Hf2LuRbO6 (space group P-3m1) | HSE06 hybrid DFT | magnetization M 0.00 Bohr magnetons per atom
GaB2N2P (space group I-4m2) | AM05 | mean atomic volume 9.5 Å³ per atom
MnCoCuO4 (space group Imma) | r2SCAN meta-GGA | ρ_calc 5.96 g/cm3 | energy above the convex hull of competing phases 2 meV per atom | cohesive energy per atom 4.81 eV per atom
TiNbO4 (space group Cmmm) | DFT (PBEsol) | heat of formation -2.87 eV per atom
MoP2 (space group Cmc2_1) | DFT (PBE) | calculated band gap Eg 0.00 eV [experiment: band gap = 0 eV (orthorhombic Cmc21, metallic, no gap)]
GaAlIn2Sc2N6 (space group Pm), +0.5% biaxial strain in the (010) plane | DFT (PBE) | mean atomic volume 11.3 Å³ per atom
Ir2BaB2 (space group I4/mmm) | DFT (PBE) | mean atomic volume 17.9 Å³ per atom
AlRb2S2I (space group C2/m) | HSEsol | calculated minimum direct energy gap 4.21 eV | ρ_calc 2.66 g/cm3 | energy above the convex hull of competing phases 52 meV per atom
YNaF4 (space group P3) | r²SCAN+rVV10 | total (electronic + ionic) dielectric constant 8.5
TiP2 (space group Pnma), no spin | r2SCAN meta-GGA | shear modulus μ 96 GPa | tensile modulus 233 GPa
Ni2LiNaF6 (space group Pc) | HSE06 hybrid DFT | calculated minimum direct energy gap 6.26 eV
HfTiO4 (space group C2/c) | r2SCAN meta-GGA | magnetization M 0.00 Bohr magnetons per atom
Os3Ta2Y (space group P4/mmm) | r2SCAN meta-GGA | mean atomic volume 17.5 Å³ per atom
Ti4Mg2C3O3 (space group P-3m1) | r2SCAN meta-GGA | intrinsic resistivity at 300 K 30.0 μΩ·cm
PdSr2O3 (space group Immm) | MACE-MPA-0 (machine-learned potential) | heat of formation -2.18 eV per atom
CoO (space group P6_3/mmc), double counting: following, kelvin: 600 | PBEsol+DMFT at 600 K | magnetic-ion character at the poorer band edge in DMFT, set to 0 if gapless or if a wide band determines the gap 0.0 % | DMFT lasting moment m averaged over the Co sites 2.9 μ_B
InScN2 (space group P4/nmm) | DFT (PBEsol) | heat of formation -0.95 eV per atom
BaBi2Sb (space group P4/mmm) | DFT (PBEsol) | ρ_calc 8.95 g/cm3 | N(EF) 0.52 per eV per atom
CdSiSeTe2, sheet, two layers, parallel, Te over Si | DFT-LDA | calculated band gap Eg 0.00 eV
Al2RuNb (space group I-4m2) | PET-OMat-S (machine-learned potential) | wavenumber of the lowest-lying optical phonon at the Brillouin zone centre (negative if imaginary) 125.1 cm⁻¹
CsPd4P2 (space group Cmmm) | DFT (PBE) | ωp,min over all directions 1.03 eV | largest plasma energy ħω_p along any direction 4.07 eV | root-mean-square Fermi speed ⟨v_F²⟩^(1/2) 3.67 10⁵ m/s | ρλ figure of merit 21.2 10⁻¹⁶ Ω m² | ρλ along the best axis 12.2 10⁻¹⁶ Ω m² | ρ0λ along the worst transport axis 174.9 10⁻¹⁶ Ω m²
Ni3CoSi8 (space group C2/m) | PET-MAD-S 1.6 (machine-learned potential) | mean atomic volume 12.7 Å³ per atom
RbIrSn2 (space group Cmcm) | r2SCAN meta-GGA | r2SCAN resistivity of a square wire of width 8 nm at room temperature 41.0 μΩ·cm
delafossite AlCuO2 (space group R-3m), -0.75% uniaxial strain along [11-20] | rigid-ion Morse (force field) | E_strain 0.439 meV per atom | uniaxial stress (tension positive) -1.947 GPa
CuPtPdCo3 (space group C2) | r2SCAN meta-GGA | ρ_calc 11.86 g/cm3 | cohesive energy per atom 4.63 eV per atom | N(EF) 0.653 per eV per atom
GeSi3 (space group P3m1), +0.8% biaxial strain in the (0001) plane | DFT (PBEsol) | unit-cell parameter a 3.902 Å | unit-cell parameter c 6.376 Å | ρ_calc 3.098 g/cm3 | avg. NN distance rNN 2.379 Å | minimum distance from Si to its nearest neighbors 2.368 Å | largest Si–ligand distance in the first coordination shell 2.421 Å
ReAlSi (space group P4/nmm) | r²SCAN+rVV10 | magnetization M 0.00 Bohr magnetons per atom
InBaIO6 (space group P312) | DFT (PBE) | magnetization M 0.00 Bohr magnetons per atom
Ga2AlP2N (space group I-4m2) | DFT-LDA | heat of formation -0.38 eV per atom
P8S19 (space group R3) | r²SCAN+D4 | mean atomic volume 26.5 Å³ per atom
TlHS (space group Pmc2_1) | vdW-DF-cx | heat of formation -0.23 eV per atom
CrB-type NbB, +1.12% shear strain between [010] and [001] | DFT (PBE) | density of electronic states g(E) within roughly 0.2 eV on either side of the Fermi level 0.234 states/eV per atom | Fermi-surface average of vF 5.991 10⁵ m/s